Task: estimate the AM05 result for Sn3Sb [I-42d].
Answer: ΔHf 0.00 eV per atom

Q: What does DFT-LDA give for BaB2ZrS3O3 [P1] (remark: doubtful: it includes the strain energy of another functional's geometry)?
A: The ΔHf is -2.20 eV per atom.

Task: estimate the DFT (r2SCAN) result for Ta3MoSi2C2 [P3m1].
Answer: ΔHf -0.48 eV per atom

Q: What does DFT (r2SCAN) give for a random substitutional alloy of MgSixGe1−xN2 (x = 0.375) [Pna2_1]?
A: The ΔHf is -0.97 eV per atom.

Q: What does DFT (r2SCAN) give for Ag2Au3Ga2 [C2/m]?
A: The ΔHf is -0.07 eV per atom.

Q: What does DFT (r2SCAN) give for tarapacaite (K2CrO4)?
A: The ΔHf is -2.13 eV per atom.
Experiment gives K2CrO4 (Pnma) a formation enthalpy of -1383 kJ/mol (orthorhombic, 298 K).

Q: What does PBE+D3 give for NaLuS2 [R-3m]?
A: The ΔHf is -1.92 eV per atom.

Task: estimate the r²SCAN+U+rVV10 result for Li2MnNpCl8 [P2/m].
Answer: ΔHf -1.95 eV per atom

Q: What does DFT (r2SCAN) give for NbFe4Au [F-43m]?
A: The ΔHf is -0.03 eV per atom.

Q: What does DFT (r2SCAN) give for PdIn [Cmcm]?
A: The ΔHf is -0.52 eV per atom.
As measured, PdIn (Pm-3m) has a formation enthalpy of -122.8 kJ/mol (powder, 320 K, liquid-tin solution calorimetry).

Task: estimate the DFT (r2SCAN) result for IrNb3Te6 [P6_322].
Answer: ΔHf -0.41 eV per atom

Q: What does PET-MAD-S 1.6 (machine-learned potential) give for TiRh5 [Cmmm]?
A: The ΔHf is -0.44 eV per atom.

Task: estimate the DFT (r2SCAN) result for Mn3W3Si2 [R32] (remark: doubtful: a missing or small moment may come from starting with too little spin, or none).
Answer: ΔHf 0.01 eV per atom

Task: estimate the DFT (r2SCAN) result for Co3C2 [P-3m1].
Answer: ΔHf 0.04 eV per atom

Task: estimate the DFT (r2SCAN) result for Hf10Sn7 [P-31m].
Answer: ΔHf -0.43 eV per atom

Task: estimate the DFT-LDA result for ZnRh3 [I4/mmm].
Answer: ΔHf -0.23 eV per atom

Q: What does r²SCAN+rVV10 give for Sn2TiSSe5 [P3m1]?
A: The ΔHf is -0.74 eV per atom.

Q: What does vdW-DF-cx give for NbPdTe5 [Cmcm]?
A: The ΔHf is -0.37 eV per atom.

Q: What does MACE-MPA-0 (machine-learned potential) give for Zr4PtCu [Cmmm]?
A: The ΔHf is -0.45 eV per atom.

Q: What does r²SCAN+U give for Mn9TiO20 [C2/m]?
A: The ΔHf is -1.89 eV per atom.

Q: What does r²SCAN+rVV10 give for NaZrAsO5 [C2/c]?
A: The ΔHf is -2.48 eV per atom.

Task: estimate the DFT (r2SCAN) result for MgMn2Se3 [Immm].
Answer: ΔHf -1.08 eV per atom

Task: estimate the DFT (r2SCAN) result for Ta2O4(CO3) [P2_1/c].
Answer: ΔHf -2.58 eV per atom

Task: estimate the hybrid DFT (HSE06) result for Au3Sn4 [C2/m] (remark: doubtful: it includes the strain energy of another functional's geometry).
Answer: ΔHf -0.10 eV per atom